Compound, Symmetry, System, Theory, Remark, Result, experimental value
As4CdIn2Si, I-42m, n-type conduction, HSE06+SOC, -, "highest power factor over relaxation time (with a coefficient of at least 100 microvolt per K, 900 K) 4.8 ×10¹⁰ W/(m K² s)", -
As3Au4PSr4, Imm2, -1.5% equibiaxial strain in (001), r2SCAN, -, lowest optical phonon at the zone centre (negative if imaginary) 27.54 cm⁻¹, -
Pd3Se8Ta2, Pbam, -, r2SCAN, -, energy above hull 0.0 meV/atom; cohesive energy 4.44 eV/atom; density 7.12 g/cm³; formation energy with spin-orbit coupling -0.710 eV/atom, -
gallium orthoniobate, P2/c, -, r2SCAN, -, mean on site force constant (Ga) 239 N/m; mean on site force constant (Nb) 490 N/m; mean on site force constant (O) 233 N/m, -
Cl8Na6Tl, Fm-3m, -, r2SCAN+rVV10 shifted to the HSE06 gap, -, direct absorption at 589 nm 0.00 per μm; efficiency of an ideal solar cell 0.5 μm thick by direct absorption 4.8 %, -
CrGaV, I4mm, -, r2SCAN, -, electron density of states mass 6.1 m_e; effective density of conduction states at 300 K 3.7e+20 per cm³; distance to the next conduction band of its spin 0.52 eV; distance to the conduction bottom of the other spin 0.15 eV; hole mass 2.0 m_e; hole density of states mass 2.1 m_e, -
InNi2Ti2, P4_2/mnm, -, r2SCAN, -, plasma frequency 2.97 eV; rms Fermi velocity 2.83 ×10⁵ m/s; resistivity times mean free path 16.6 ×10⁻¹⁶ Ω m²; lowest plasma frequency 2.20 eV; highest plasma frequency 4.10 eV; resistivity times mean free path along best axis 9.29 ×10⁻¹⁶ Ω m², -
non-crystalline Si34Al3O44.1N18.9, -, -, r2SCAN+rVV10, a learned potential made the glass, density 2.535 g/cm³; Young's modulus 125.921 GPa; mean coordination of the cations 3.987; mean bond length 1.677 Å; formation energy -2.309 eV/atom, -
As2CoZr2, P6_3/mmc, -, revTPSS, -, density of states within about 0.2 eV of the Fermi level 0.407 states/eV per atom; largest spin moment on one atom 0.634 μB, -
disodium oxide, P6_3/mmc, -, PBEsol, -, volume 22.2 Å³/atom, Na2O (Fm-3m): volume 14.25 Å³/atom (diffraction)
m-zirconium oxide, -, Y_Zr-N_O pair, PBE0, N_O–Y_Zr(+6) has rearranged away from the named sites; the host may rearrange around N_O–Y_Zr(+6); N_O–Y_Zr(+6) may not be converged, transition level above valence band (+6/+4) 0.74 eV, -
rhombohedral barium titanium oxide, R3m, +1% equibiaxial strain in (10-10), r2SCAN, -, lowest optical phonon at the zone centre (negative if imaginary) 136.9 cm⁻¹; mean lattice thermal conductivity at 300 K 5.958 W/(m K); lattice thermal conductivity across the c axis at 300 K 6.217 W/(m K); lattice thermal conductivity along the c axis at 300 K 5.440 W/(m K); mean lattice thermal conductivity at 300 K with a single isotope of each element 5.981 W/(m K), "unstrained BaTiO3 (P4mm): thermal conductivity 6.2 W/(m K) (300 K), thermal conductivity 4.2 W/(m K) (single crystal, in the basal plane, 295 K, scanning thermal microscopy), thermal conductivity 2.6 W/(m K) (single crystal, along c, 295 K, frequency-domain thermoreflectance)"
As2MgO6, C2/m, -, MACE-MPA-0 (machine-learned potential), -, lowest optical phonon at the zone centre (negative if imaginary) 93.09 cm⁻¹, -
Sc3SiTe2, C2/m, -, r2SCAN, -, states at the Fermi level 0.43 per eV per atom, -
TaTi2, Cmcm, at the lattice parameters of Ti2V, OFR2, -, density of states within about 0.2 eV of the Fermi level 1.089 states/eV per atom, -
F8KPaRb2, I-4m2, -, r2SCAN, -, volume 18.7 Å³/atom, -
Sc3InTe6, R3, "temperature: 900, bands: hse06, carriers: holes, doping: 19", strained cells' stresses (r2SCAN), -, "longitudinal modulus, as AMSET was given it 77 GPa", -
lithium metagermanate, Cmc2_1, -, HSE06, -, electronic permittivity 2.77; refractive index 1.67; birefringence 0.032; reflectance below the gap 0.062; electronic polarisability 5.62 Å³ per formula unit, refractive index 1.7 (at 589 nm)
As3Ca3NbO, Pnma, -, r2SCAN, -, "electrons per atom (filled shells, Nb 4d) 3.8; band centre from the valence band top (filled shells, Nb 4d) -2.69 eV; electrons per atom (filled shells, As 4s) 1.7; band centre from the valence band top (filled shells, As 4s) -9.60 eV; electrons per atom (filled shells, As 4p) 4.4; band centre from the valence band top (filled shells, As 4p) -1.44 eV", -
BiCrGeO6, P42nm, at 300 K, r2SCAN+U, -, frequency below which heat is carried in 100 nm grains (50%) 100 cm-1; frequency below which heat is carried in 100 nm grains (90%) 241 cm-1, -
Y4CoZn, C2/c, -, r2SCAN, "metallic, and in good metals electrons carry most of the heat", bulk over shear modulus 2.39; longitudinal sound speed 3.87 km/s; transverse sound speed 2.00 km/s; mean sound speed 2.24 km/s; Debye temperature 226 K; minimum lattice thermal conductivity 0.50 W/(m K), -
CuO3Rh, Cmmm, -, r2SCAN+U, -, plasma frequency 1.65 eV; rms Fermi velocity 1.43 ×10⁵ m/s; resistivity times mean free path 28.5 ×10⁻¹⁶ Ω m²; lowest plasma frequency 1.16 eV; highest plasma frequency 2.05 eV; resistivity times mean free path along best axis 19.5 ×10⁻¹⁶ Ω m², -
SSe8, P1, "temperature: 600, bands: hse06, carriers: holes, doping: 19", phonons at Γ and the response to a field (r2SCAN), -, "static permittivity, as AMSET was given it 8.0; polar phonon's effective energy 14 meV", -
CdHK2Sb, P2_1/m, "(100) surface plane, 14.1 Å thick", HSE06, -, surface energy 0.14 J/m2, -
Hf2N4TiZr, P-6m2, -, PET-MAD-S 1.6 (machine-learned potential), -, energy of formation -1.91 eV/atom, -
CdVPd2, P4/mmm, -, PBEsol, -, volume 15.0 Å³/atom, -
GaSiTi4, P4/mcc, -, r2SCAN, -, unscreened plasma energy of free electrons 3.06 eV; least unscreened plasma energy over polarisations 2.63 eV; lowest plasmon 17.45 eV; sunlight absorbed by an opaque piece 44 %; daylight through a 10 nm film 24 %; width of hyperbolic range 0.00 eV, -
Cs2GeCl6, Fm-3m, -, HSE06, -, theoretical least direct gap 3.46 eV; theoretical band gap with spin-orbit coupling 3.44 eV, -
PS3Tl, Immm, -, HSE06, -, theoretical smallest direct gap 2.892 eV, -
O9Se3W, Cc, -, r2SCAN+rVV10 shifted to the HSE06 gap, -, refractive index at long wavelengths 2.07; electronic permittivity 4.27; refractive index at 589 nm 2.14; birefringence at long wavelengths 0.143; birefringence at 589 nm 0.172; Abbe number 20, -
disilicon dinitride oxide, Cmc2_1, N_O defect, r2SCAN with HSE06 band edges, -, zero phonon line (electron capture at charge 0) 4.39 eV; relaxation energy (electron capture at charge 0) 1.08 eV; mean phonon energy (electron capture at charge 0) 92 meV; lower bound on the Huang Rhys factor (electron capture at charge 0) 11.8; classical barrier to nonradiative capture (electron capture at charge 0) 2.53 eV, -
AsBe2P3Si2, C2, "Al_Be defect, defect formation energy minimized over growth conditions", r2SCAN with HSE06 band edges, -, formation energy with Fermi level in mid gap 0.33 eV, -